Simulation summary

| Crystal | Symmetry | System | observed | Theory | V/N [Å³/atom] |
|---|---|---|---|---|---|
| ZnPt3O4 | Cmmm | no spin | - | DFT (r2SCAN) | 12.6 |
| zinc-blende gallium phosphide | - | - | volume 20.24 Å³/atom (diffraction) | DFT (r2SCAN) | 20.3 |
| B1 scandium arsenide | - | +1% biaxial strain in the (001) plane | unstrained ScAs (Fm-3m): volume 20.39 Å³/atom (diffraction) | DFT-PBE | 20.9 |
| 2H-SiC | P63mc | -2.4% uniaxial strain along [0001] | unstrained SiC (P63mc): volume 10.34 Å³/atom (diffraction) | DFT-PBEsol | 10.2 |
| ThAgHg | P6_3/mmc | - | - | DFT (r2SCAN) | 23.8 |
| SrCa2C3S | P2_1/m | no spin | - | DFT (r2SCAN) | 18.4 |
| C54-titanium disilicide | - | - | volume 14.14 Å³/atom (diffraction) | DFT (LDA) | 13.5 |
| SnSi5 | I-4m2 | -1.5% biaxial strain in the (001) plane | - | DFT (LDA) | 21.5 |